trigonal ordered Ba0.5Sr0.5Si2 (space group P-3m1, no. 164) was studied in PBEsol, where its average volume per atom equals 23.6 Å³/atom.

Within LDA, cubic LiPt3 (space group Pm-3m, no. 221) is found to have an average volume per atom of 13.7 Å³/atom.

Within r2SCAN, monoclinic NaLi2VO4 (space group Pc, no. 7) is found to have an average volume per atom of 11.8 Å³/atom.

rock-salt PbSe (space group Fm-3m, no. 225) was studied in PBEsol, where its average volume per atom equals 28.5 Å³/atom. In the lab, PbSe (Fm-3m) shows a volume of 28.71 Å³/atom (diffraction).